{"formula": "Rh₂Zr₃Hf₂", "sg": "C2/m", "xc": "r²SCAN", "volume per atom [Å3/atom]": 20}
{"formula": "Ga₅CuZr", "sg": "P4/mmm", "xc": "r²SCAN", "volume per atom [Å3/atom]": 17}
{"formula": "tetragonal ZrSrO₃", "case": "at 12 GPa", "xc": "GGA-PBEsol", "volume per atom [Å3/atom]": 13, "observed": "ZrSrO3 (Pnma) at ambient pressure: volume = 13.79 Å³/atom (diffraction)"}
{"formula": "PdGeTe", "sg": "P2₁3", "xc": "r2SCAN+rVV10", "volume per atom [Å3/atom]": 21}
{"formula": "Sr2Ir2GaGe", "sg": "P4mm", "xc": "r²SCAN", "volume per atom [Å3/atom]": 23}
{"formula": "PbSnS₄", "sg": "P3m1", "case": "(1+1) SL", "xc": "vdW-DF-C09", "volume per atom [Å3/atom]": 23}
{"formula": "InCu₂Pd₃", "sg": "P6̄m2", "xc": "GGA-PBEsol", "volume per atom [Å3/atom]": 15}
{"formula": "NiCu₃", "sg": "Fm3̄m", "xc": "r²SCAN", "volume per atom [Å3/atom]": 11}